{"compound": "La2EuB10O19", "space_group": "C2", "method": "r²SCAN", "volume [Å³/atom]": 10.6}
{"compound": "lithium osmate (LiOsO3)", "space_group": "R-3c, no. 167", "method": "r²SCAN", "volume [Å³/atom]": 9.9}
{"compound": "CrRuP", "space_group": "Pnma, no. 62", "system": "(001)-plane biaxial strain: +0.8%", "method": "GGA-PBEsol", "volume [Å³/atom]": 12.9}
{"compound": "CaSrAu4", "space_group": "C2/m, no. 12", "method": "r²SCAN+D3(BJ)-ATM", "volume [Å³/atom]": 23.6}
{"compound": "TaW3", "space_group": "Immm", "method": "mBEEF", "volume [Å³/atom]": 15.8}
{"compound": "vanadium difluoride (VF2)", "space_group": "I4/m, no. 87", "experiment": "VF2 (P42/mnm): volume 12.44 Å³/atom (diffraction)", "method": "r²SCAN+U", "volume [Å³/atom]": 15.3}
{"compound": "Mg6PdAg3", "space_group": "P2_1/m, no. 11", "method": "r²SCAN", "volume [Å³/atom]": 18.2}
{"compound": "CsMg2Ca2As3", "space_group": "Pmmm", "method": "r²SCAN", "volume [Å³/atom]": 31.8}
{"compound": "KRuBi2O6", "space_group": "R3", "system": "-3.6% biaxial strain in the (0001) plane", "method": "GAM", "remark": "doubtful", "volume [Å³/atom]": 16.7}
{"compound": "SrCdO2", "space_group": "R-3m, no. 166", "method": "HSE", "volume [Å³/atom]": 20.2}
{"compound": "B6AlPSb6", "space_group": "Imm2, no. 44", "method": "GGA-PBEsol", "volume [Å³/atom]": 18.2}
{"compound": "Ba2LaFe3O9", "space_group": "P-3m1, no. 164", "method": "r²SCAN", "volume [Å³/atom]": 12.1}
{"compound": "PdCu4Ag", "space_group": "F-43m, no. 216", "method": "EAM (force field)", "volume [Å³/atom]": 13.5}
{"compound": "titanium disulphide (TiS2)", "space_group": "R-3m, no. 166", "experiment": "TiS2 (C2/m): volume 39.12 Å³/atom (diffraction)", "method": "rev-vdW-DF2", "volume [Å³/atom]": 20.7}
{"compound": "Cd2NiC10N4O8H14Cl4", "space_group": "P-1, no. 2", "method": "PET-OMat-S (machine-learned potential)", "volume [Å³/atom]": 12.9}
{"compound": "Mn5FeCo4", "space_group": "P4/mmm, no. 123", "method": "MEAM (force field)", "volume [Å³/atom]": 11.5}
{"compound": "Nb8Ni3Pt", "space_group": "C2/m, no. 12", "method": "GGA-PBEsol", "volume [Å³/atom]": 15.5}
{"compound": "Sr5Mn2N6", "space_group": "C2/c, no. 15", "method": "r²SCAN", "volume [Å³/atom]": 17.0}
{"compound": "In4Se3S", "space_group": "Pmn21", "method": "r²SCAN+rVV10", "volume [Å³/atom]": 32.0}
{"compound": "LaGaO2S", "space_group": "P4mm", "method": "r²SCAN+rVV10", "volume [Å³/atom]": 16.7}
{"compound": "Cu5S4", "space_group": "P3m1, no. 156", "method": "r²SCAN", "volume [Å³/atom]": 16.4}
{"compound": "Co2RuTa4Se12", "space_group": "C2/m", "method": "r²SCAN+rVV10", "volume [Å³/atom]": 21.2}
{"compound": "La3In4Ge2", "space_group": "C2/m", "system": "+1.5% biaxial strain in the (001) plane", "method": "PET-OMAD-S (machine-learned potential)", "volume [Å³/atom]": 27.7}
{"compound": "Hf2ZrPd4Sb4", "space_group": "I-42m, no. 121", "method": "r²SCAN", "volume [Å³/atom]": 22.7}
{"compound": "cubic perovskite BaNbO3", "space_group": "Pm-3m, no. 221", "experiment": "volume 13.18 Å³/atom (diffraction)", "method": "LDA", "volume [Å³/atom]": 13.2}
{"compound": "NaSb3O4Br2", "space_group": "Amm2, no. 38", "method": "r²SCAN+rVV10", "volume [Å³/atom]": 17.8}
{"compound": "PS2", "space_group": "C2, no. 5", "method": "r²SCAN+rVV10", "volume [Å³/atom]": 23.0}
{"compound": "2H-SiGe", "system": "at 1 GPa", "method": "Tersoff (force field)", "volume [Å³/atom]": 21.0}
{"compound": "RhPtCu6", "space_group": "P4/mmm, no. 123", "method": "r²SCAN", "volume [Å³/atom]": 12.3}
{"compound": "strontium monoaluminate (SrAl2O4)", "space_group": "Pnma, no. 62", "experiment": "SrAl2O4 (P21): volume 13.71 Å³/atom (diffraction)", "method": "rigid-ion Morse (force field)", "volume [Å³/atom]": 10.3}
{"compound": "Ti2Mo2N3", "space_group": "I4/mmm, no. 139", "method": "GGA-PBEsol", "volume [Å³/atom]": 10.5}
{"compound": "Pd6Pt3Sn", "space_group": "P2_1/m, no. 11", "method": "r²SCAN", "volume [Å³/atom]": 15.5}